In$_{2}$N$_{4}$ScY (space group I$\bar{4}$m2); mBJ; average electron effective mass: 0.25 m0
CuIrLa$_{2}$ (space group P4/mmm), recoil-free γ-ray resonance absorption by iridium-193; DFT-r2SCAN; Ir Mössbauer shift δ (w.r.t. Ir metal): 2.24 mm/s
FePt$_{2}$ (space group Immm); MACE-MPA-0 (machine-learned potential); wavenumber of the lowest-lying optical phonon at the Brillouin zone centre (negative if imaginary): 88.46 1/cm
AlLa$_{12}$Si$_{5}$ (space group Immm); DFT-r2SCAN; net magnetic moment μ: 0.00 μB per atom
LiO$_{2}$Ti (space group P$\bar{1}$); r²SCAN+U; VBM offset between the two spin channels: 0.13 eV; width of the fully spin-polarized energy window above the CBM: 0.03 eV
Ca$_{2}$O$_{6}$TaTi (space group C2/m); r²SCAN+U; dE_g/dP: -21.2 meV/GPa; computed bandgap volume deformation potential α$_{V}$: 3.69 eV; computed direct band gap deformation potential ∂E$_{g}$,dir/∂ln V: 2.60 eV; d ln M/d ln V: 0.40; hydrostatic bulk modulus: 174 GPa
CaO$_{4}$SiSr (space group Pnma); an estimate of Ce³⁺'s light (PBEsol ΔSCF and a learned potential's force constants, scaled to measurement); est. Ce(III) 5d-to-4f transition energy in emission: 2.43 eV
C$_{10}$H$_{17}$NO$_{3}$ (space group P2$_{1}$); r²SCAN+rVV10 shifted to the HSE06 gap; lowest photon energy with direct absorption coefficient α$_{dir}$ ≥ 1 μm⁻¹: 6.64 eV; computed absorption threshold measured from the band-gap energy: 0.28 eV; lowest photon energy with direct absorption coefficient α$_{dir}$ ≥ 10 μm⁻¹: 6.84 eV; direct-transition absorption coefficient α(589 nm): 0.00 per μm; ideal PCE at 0.5 μm absorber thickness (direct transitions only): 0.0 %
CaInSn4 (space group Immm), on the lattice of SrInSn4; r²SCAN+SOC; N(E) within ~0.2 eV of E$_{F}$: 0.405 states/eV per atom
HfO$_{6}$WZn (space group R3); r²SCANh; computed smallest direct gap: 4.34 eV; computed energy gap including spin-orbit interaction: 4.16 eV; density: 7.89 g/cm3; ΔE vs. competing phases: 90 meV/atom
As$_{2}$Mn$_{2}$Sr (space group P$\bar{3}$m1); revPBE (remark: in its own antiferromagnetic order); net magnetic moment μ: 0.00 μB per atom
Cs$_{2}$S$_{3}$Si (space group C2/m); r²SCAN+rVV10; bulk elastic modulus: 19 GPa
TiNiPdCu (space group I-4m2); DFT-r2SCAN; mean imaginary part of the interband dielectric function from 800 to 2500 nm: 22
cubic CoAl$_{2}$O$_{4}$(110)/α-Ge$_{3}$N$_{4}$(10$\bar{1}$0); r²SCAN+rVV10; W$_{sep}$: 2.14 J m⁻²; closest atomic contact across the interface: 1.74 Å; potential step due to the interface dipole: -0.195 eV
PbSi$_{5}$ (space group C2/m); DFT-PBEsol; ΔH$_{f}$: 0.19 eV/atom
F$_{6}$GeTe$_{2}$Zn$_{3}$ (space group C2); DFT-r2SCAN; elastic stiffness C11: 66.1 GPa; elastic stiffness C12: 31.2 GPa; elastic stiffness C13: 29.0 GPa; elastic stiffness C22: 74.7 GPa; elastic stiffness C23: 37.5 GPa; elastic stiffness C33: 84.8 GPa
Ga$_{4}$SnZn$_{2}$ (space group C2/m); DFT-r2SCAN; reflectivity for light of wavelength 450 nm: 88 %; reflectivity for light of wavelength 550 nm: 88 %; reflectivity for light of wavelength 633 nm: 86 %; reflectivity for light of wavelength 650 nm: 86 %
B$_{8}$H$_{6}$Mg (space group C2/m); DFT-r2SCAN; elastic shear modulus: 12 GPa; elastic modulus: 30 GPa
Rb2ZnI4 (space group P21/m), (001) surface, ending in Rb over I; r²SCAN+rVV10; specific surface energy: 0.17 J m⁻²
PS$_{2}$Sc$_{4}$ (space group Cmcm); DFT-r2SCAN; elastic stiffness C44: 30.7 GPa; elastic stiffness C55: 52.8 GPa; elastic stiffness C66: 84.6 GPa
Ac2O3 (space group P-3m1); DFT-r2SCAN (remark: without LO-TO splitting); ω$_{max}$(Γ): 420 1/cm
GeO$_{8}$Ti$_{3}$ (space group Pmmm); r²SCAN+D3(BJ) (remark: without LO-TO splitting); ω$_{max}$(Γ): 838 1/cm
CrO$_{12}$P$_{3}$Ti (space group P1); r²SCAN+U; 3d orbital population per Cr atom (occupied states): 3.9; centre of gravity of the occupied Cr 3d states with respect to the top of the valence band: -3.93 eV; 3d orbital population per Ti atom (occupied states): 1.9; centre of gravity of the occupied Ti 3d states with respect to the top of the valence band: -4.09 eV; 3p orbital population per P atom (occupied states): 1.0; centre of gravity of the occupied P 3p states with respect to the top of the valence band: -5.28 eV
BaCu$_{2}$MgP$_{2}$ (space group P$\bar{3}$m1); DFT-r2SCAN; average volume per atom: 18.7 A^3/atom
HfN$_{3}$ORb$_{2}$Ta (space group Pbca); DFT-r2SCAN; average volume per atom: 19.9 A^3/atom
PdSe$_{4}$Sn (space group P2/m); r²SCAN+rVV10; onset of interband transitions: 0.39 eV; solar absorptance of an opaque sample: 50 %; visible light transmittance of a 10 nm film: 25 %; energy width ΔE of the hyperbolic window: 0.00 eV; mean imaginary part of the interband dielectric function from 800 to 2500 nm: 16
Ba$_{3}$Cu$_{2}$Mg$_{2}$Sb$_{4}$ (space group P$\bar{3}$m1), conduction electrons; r²SCAN + spin-orbit coupling (remark: The undoped crystal's own electrons and holes change the coefficient by 10 μV/K or more up to 10¹⁸ per cm³ at 300 K, up to 10¹⁹ at 600 K and up to 10²⁰ at 900 K, and the second set's often at heavier doping and lower temperature too. Those values, of which some even have their sign reversed, hang on the gap, and on giving electrons and holes the same relaxation time. r2SCAN usually makes a gap too narrow. HSE06 gives these bands a gap of 0.56 eV); thermopower S with 1e+18 carriers/cm³ at 900 K: 45 μV/K; thermopower S with 1e+19 carriers/cm³ at 900 K: -33 μV/K; thermopower S with 1e+20 carriers/cm³ at 900 K: -290 μV/K; thermopower S with 1e+21 carriers/cm³ at 900 K: -148 μV/K
O$_{4}$VZn$_{2}$ (space group P4$_{1}$22); r²SCAN+U (remark: has imaginary modes; without LO-TO splitting); ω$_{max}$(Γ): 707 1/cm
Co$_{2}$ScTi$_{2}$ (space group I4/mmm); DFT-r2SCAN; C$_{abs}$/V of a small sphere in water (400–700 nm): 11 μm²/μm³; C$_{abs}$/V of a small sphere in water (700–1350 nm): 4.5 μm²/μm³
Ca$_{2}$SnZn$_{3}$ (space group Fmmm); DFT-r2SCAN; density: 4.85 g/cm3
ordered Ga$_{0.5}$Al$_{0.5}$N (space group Pmc2$_{1}$), N-on-Al antisite defect (N$_{Al}$); DFT-HSE06; transition level ε(+2/+1) measured from the VBM: 1.13 eV; transition level ε(+2/+1) measured down from the CBM: 3.24 eV; transition level ε(+1/0) measured from the VBM: 2.21 eV; transition level ε(+1/0) measured down from the CBM: 2.17 eV
Sr2AuZn3Sn4 (space group P-4m2); DFT-r2SCAN; C$_{abs}$/V of a small sphere in water (400–700 nm): 13 μm²/μm³; C$_{abs}$/V of a small sphere in water (700–1350 nm): 6.5 μm²/μm³